Experimentally, AgAlO2 (P63/mmc) has a volume of 11.09 Å³/atom (diffraction).
Task: estimate the HSE03 result for AgAlO2 (No. 156).
Answer: average volume per atom 10.7 Å^3/atom